[r2SCAN] akimotoite (MgSiO₃) in R3̄, No. 148: unit-cell edge length a = 4.731 Å, lattice parameter c = 13.562 Å [observed: a = 4.728, c = 13.558 Å (single crystal, single-crystal X-ray diffraction)]
[PBEsol] Ba₂IrPdO₆ in Fm3̄m, No. 225, in the Ba₂IrNiO₆ lattice (remark: doubtful): Poisson's ratio (Hill) = 0.386, longitudinal wave velocity of the polycrystalline aggregate = 5.299 km/s, transverse sound velocity v_t of the polycrystalline aggregate = 2.287 km/s, Debye temperature Θ_D from the average sound velocity = 330.0 K